We ran r2SCAN on Al₉CaFe₃ (C2/m) and found that its logarithmic volume derivative of the magnetic moment is 1.71 and its bulk modulus is 101 GPa. We ran r2SCAN on Ni₁₂WZn₃ (P4/mmm) and found that its logarithmic volume derivative of the magnetic moment is 0.97 and its bulk modulus is 209 GPa. We ran r²SCAN+U on BBiCrO₅ (C2/c) and found that its logarithmic volume derivative of the magnetic moment is 0.38 and its bulk modulus is 175 GPa. We ran r2SCAN on ScCo3Zn9 (C2/m) and found that its logarithmic volume derivative of the magnetic moment is 1.54 and its bulk modulus is 112 GPa. When Ba₄CaSr (P2/m) is calculated with r2SCAN, the logarithmic volume derivative of the magnetic moment is 0.40 and the bulk modulus is 9.8 GPa. When Ir₆O₁₉Sr₄ (I23) is calculated with r2SCAN, the logarithmic volume derivative of the magnetic moment is -2.76 and the bulk modulus is 113 GPa. When Fe₅Ni (P4/mmm) is calculated with r2SCAN, the logarithmic volume derivative of the magnetic moment is 0.42 and the bulk modulus is 183 GPa. When Mn₁₁TiZr (Cm) is calculated with r2SCAN, the logarithmic volume derivative of the magnetic moment is 0.93 and the bulk modulus is 72.6 GPa. We ran r2SCAN on Fe₂NNiPt (P4/mmm) and found that its logarithmic volume derivative of the magnetic moment is 0.29 and its bulk modulus is 221 GPa. When Zr2FeGe (P21/m) is calculated with r2SCAN, the logarithmic volume derivative of the magnetic moment is 1.34 and the bulk modulus is 125 GPa. We ran r2SCAN on V5Cr4Pd (P4/mmm) and found that its logarithmic volume derivative of the magnetic moment is 4.05 and its bulk modulus is 137 GPa. We ran r2SCAN on NiRh₂V (R3̄m) and found that its logarithmic volume derivative of the magnetic moment is 11.1 and its bulk modulus is 237 GPa. We ran r2SCAN on CoAs (cobalt monoarsenide) (Pnma) and found that its logarithmic volume derivative of the magnetic moment is 2.84 and its bulk modulus is 159 GPa. Experimentally, it has a bulk modulus of 123 GPa (MnP-type orthorhombic, high-pressure diffraction). We ran r²SCAN+U+rVV10 on Cr₂F₁₂K (P1̄) and found that its logarithmic volume derivative of the magnetic moment is -0.18 and its bulk modulus is 20.7 GPa. We ran r2SCAN on Cd₃Zr (Pm3̄m) and found that its logarithmic volume derivative of the magnetic moment is 2.84. When B₂Fe₂Zr (I4/mmm) is calculated with r2SCAN, the logarithmic volume derivative of the magnetic moment is 1.19 and the bulk modulus is 221 GPa. We ran r²SCAN+U on V3O5F (P21) and found that its logarithmic volume derivative of the magnetic moment is 0.18 and its bulk modulus is 196 GPa. When Ni₃Pt₄W (I4/mmm) is calculated with r2SCAN, the logarithmic volume derivative of the magnetic moment is 2.78 and the bulk modulus is 249 GPa. We ran r²SCAN+rVV10 on Nb₈PtS₂₀ (C2/m) and found that its logarithmic volume derivative of the magnetic moment is 1.56 and its bulk modulus is 34.2 GPa. We ran r2SCAN on FeIr₃Zr₂ (R3̄m) and found that its logarithmic volume derivative of the magnetic moment is 0.87 and its bulk modulus is 228 GPa. When Sr2Rh3Sb4 (Fmmm) is calculated with r2SCAN, the logarithmic volume derivative of the magnetic moment is 6.73 and the bulk modulus is 46.1 GPa. When CuNi₃ (R3̄m) is calculated with r2SCAN, the logarithmic volume derivative of the magnetic moment is 1.14 and the bulk modulus is 202 GPa. When Fe₄MgMo (F4̄3m) is calculated with r2SCAN, the logarithmic volume derivative of the magnetic moment is 1.32 and the bulk modulus is 136 GPa. When MoV₉ (C2/m) is calculated with r2SCAN, the logarithmic volume derivative of the magnetic moment is 6.61. When Ge₃Ni₄TiY₂ (P4̄m2) is calculated with r2SCAN, the logarithmic volume derivative of the magnetic moment is 1.84 and the bulk modulus is 132 GPa. When Ga₅V₂ (P4/mbm) is calculated with r2SCAN, the logarithmic volume derivative of the magnetic moment is 1.82 and the bulk modulus is 106 GPa. When La6GaSn (P4/mmm) is calculated with r2SCAN, the logarithmic volume derivative of the magnetic moment is 8.17 and the bulk modulus is 41.9 GPa. We ran r2SCAN on Ba₂InO₆Rh (Fm3̄m) and found that its logarithmic volume derivative of the magnetic moment is 0.07 and its bulk modulus is 152 GPa. When AlMo₄V₅ (P4/mmm) is calculated with r2SCAN, the logarithmic volume derivative of the magnetic moment is 7.36 and the bulk modulus is 198 GPa. We ran r2SCAN on FeMnP₂Y (I4̄m2) and found that its logarithmic volume derivative of the magnetic moment is 1.77 and its bulk modulus is 79.6 GPa. When CoIn₄Mg (I4/mcm) is calculated with r2SCAN, the logarithmic volume derivative of the magnetic moment is 2.93 and the bulk modulus is 55.9 GPa. We ran r2SCAN on BaGe₂La (Cmcm) and found that its logarithmic volume derivative of the magnetic moment is 1.20 and its bulk modulus is 41.9 GPa.